compound & space group & functional & result & experiment \\
\hline
tetragonal Rb$_{2}$YbBr$_{4}$ & I4/mmm & r2SCAN+rVV10 shifted to the HSE06 gap & long-wavelength index of refraction 1.66; high-frequency dielectric constant 2.74; refractive index at 589 nm 1.69; birefringence Δn at long wavelengths 0.022; optical birefringence at 589 nm 0.033; direct optical absorption onset E$_{onset}$ at 1 μm⁻¹ 3.26 eV & - \\
trigonal NaPbNpBr$_{6}$ & P$\bar{3}$1c & r2SCAN+rVV10 shifted to the HSE06 gap & long-wavelength index of refraction 1.87; high-frequency dielectric constant 3.49; refractive index at 589 nm 1.91; birefringence Δn at long wavelengths 0.019; optical birefringence at 589 nm 0.018; ν$_{d}$ 29 & - \\
tetragonal Na$_{5}$NiO$_{2}$S & P4/mmm & r2SCAN shifted to the HSE06 gap & long-wavelength index of refraction 1.76; high-frequency dielectric constant 3.08; refractive index at 589 nm 1.82; birefringence Δn at long wavelengths 0.049; optical birefringence at 589 nm 0.071; ν$_{d}$ 16 & - \\
pyrochlore Y2Ti2O7 & Fd-3m & r2SCAN shifted to the HSE06 gap & long-wavelength index of refraction 2.18; high-frequency dielectric constant 4.75; refractive index at 589 nm 2.25; ν$_{d}$ 24; direct optical absorption onset E$_{onset}$ at 1 μm⁻¹ 4.52 eV; calculated blueshift of the absorption onset from the bandgap 0.03 eV & refractive index = 2.34 (quoted bulk value) \\